DFT results

When PuIr4B4 (P42/n) is calculated with DFT-r2SCAN, the average Bader volume of Pu is 19.3 Å^3, the average Bader volume of Ir is 17.1 Å^3 and the average Bader volume of B is 7.0 Å^3.
When tetragonal GaZnIr₂ (P4/mmm) is calculated with DFT-PBEsol, the orientationally averaged ρλ figure of merit is 11.21 10⁻¹⁶ Ω m², the ρ0λ within the basal plane is 10.95 10⁻¹⁶ Ω m², the c-axis resistivity scaling figure of merit (ρ0λ) is 11.77 10⁻¹⁶ Ω m², the VRH Poisson's ratio is 0.309, the longitudinal sound speed in the polycrystalline material is 4.922 km s⁻¹ and the transverse elastic wave velocity in the polycrystal is 2.588 km s⁻¹.
We ran DFT-r2SCAN on Ge(100) contacted by Os and found that its interfacial energy per unit area (γ_int) is 1.72 J/m^2.
When monoclinic Mn₃Hf₂Si (C2/m) is calculated with DFT-r2SCAN, the net spin moment is 0.3 Bohr magnetons per atom.
We ran SCAN on tetragonal AlZrSe (P4/nmm) and found that its density of states within about 0.2 eV of the Fermi energy is 0.466 states/eV per atom.
We ran r2SCAN + SOC on Ca3BiSb (Pmmn) (remark: The undoped crystal's own electrons and holes change the coefficient by 10 μV/K or more up to 10¹⁸ per cm³ at 600 K and up to 10¹⁹ at 900 K, and the second set's often at heavier doping and lower temperature too. Those values hang on the gap, and on giving electrons and holes the same relaxation time. r2SCAN usually makes a gap too narrow) and found that its intrinsic carrier conc. (T = 600 K) is 1.1e+17 cm⁻³ and its intrinsic carrier conc. (T = 900 K) is 2e+18 cm⁻³.
We ran r2SCAN+rVV10 on tetragonal CdTl₂GeTe₄ (I-42m) and found that its specific isochoric heat capacity cv at T = 298 K is 0.177 J g⁻¹ K⁻¹.
When triclinic MoW₃Cu₄O₁₆ (P1) is calculated with r2SCAN+U, the largest sphere-integrated spin magnetic moment is 0.73 μ_B.
We ran DFT-PBEsol on GaBN2 (P-4m2) and found that its calculated minimum direct band gap is 3.470 eV.
We ran DFT-r2SCAN on hexagonal RuHgSrO₅ (P6₃/m) and found that its E above hull is 0.0 meV atom⁻¹, its cohesive energy is 4.34 eV per atom, its density ρ is 6.69 g/cm^3 and its formation enthalpy with spin-orbit coupling is -1.493 eV per atom.
We ran r2SCAN+rVV10 on CaCu5-type ThIr₅(0001) grown on cubic AlSb(111)B and found that its d_min (film–substrate) is 2.50 Å and its interface dipole barrier is 0.305 eV.
We ran r2SCAN+rVV10 and r2SCAN on orthorhombic AlGaInSb₃ (Imm2) and found that its electron polaron coupling constant α is 0.044, its polaronic binding energy of a conduction electron is 1.1 meV, its electron-polaron mass m_pol is 0.055 m0, its Frohlich coupling strength for holes is 0.091, its hole polaron binding energy is 2.4 meV and its mean energy of the longitudinal polar phonons is 26 meV.
When tetragonal BiPd₁₅Mn₄ (P4/mmm) is calculated with DFT-r2SCAN, the Fermi-level DOS including spin-orbit effects is 0.63 per eV per atom.
We ran DFT-r2SCAN on the (10-1) monoclinic KHTeOF₄ surface (P2₁) (outermost layer 2 F, subsurface Te, from the bulk band edges) and found that its E_vac − E_VBM is 7.5 eV.
When monoclinic WYbN₃ (C2/c) is calculated with DFT-r2SCAN, the calculated band gap is 0.3 eV.
When monoclinic InB₃SbAs₃ (Pm) is calculated with DFT-r2SCAN, the lowest q = 0 optical phonon frequency ν_opt (minus sign if imaginary) is 33.61 cm-1.
When monoclinic WYO₄ (C2) is calculated with r2SCAN+U, the rms displacement of Y along the a axis at 298 K is 0.065 Å, the root mean square displacement (RMSD) of Y along the crystallographic b axis at 298 K is 0.064 Å, the square root of the c-axis mean-square displacement (MSD) of Y at 298 K is 0.067 Å, the rms displacement of W along the a axis at 298 K is 0.056 Å, the root mean square displacement (RMSD) of W along the crystallographic b axis at 298 K is 0.062 Å and the square root of the c-axis mean-square displacement (MSD) of W at 298 K is 0.055 Å.
When rhombohedral Ti₇N₈ (R3m) is calculated with DFT-r2SCAN, the net spin moment is 0.0 Bohr magnetons per atom.
We ran DFT-HSE06 on Mn2PtGe (P4/mmm) and found that its calculated band gap is 0.0 eV.
We ran r2SCAN+rVV10 on cubic YB₆(110) grown on monoclinic Ga₂O₃(100) (remark: this method failed a lab check: work of separation) and found that its work per unit area to separate the interface into two free surfaces is 1.39 J/m^2.
We ran DFT-r2SCAN on hexagonal CuPdRhMg₃Y₃ (P-6) and found that its average volume per atom is 21 Å³ per atom.
We ran r2SCAN+U on orthorhombic ZnV₂O₉P₂ (Pnma) and found that its bulk modulus is 82 GPa.
Experimentally, bulk CeO2 (fluorite, Fm-3m) has a band gap of 3.23 eV (diffuse reflectance). When the (111) surface of ceria (CeO₂) (Fm-3m) (12.5 Å thick film) is calculated with DFT-HSE06, the calculated band gap is 3.6 eV.
We ran r2SCAN+rVV10 on orthorhombic VCs₂Se₃ (Cmcm) and found that its density ρ is 4.56 g/cm^3, its formation energy with respect to competing phases is 23 meV atom⁻¹ and its cohesive energy is 3.70 eV per atom.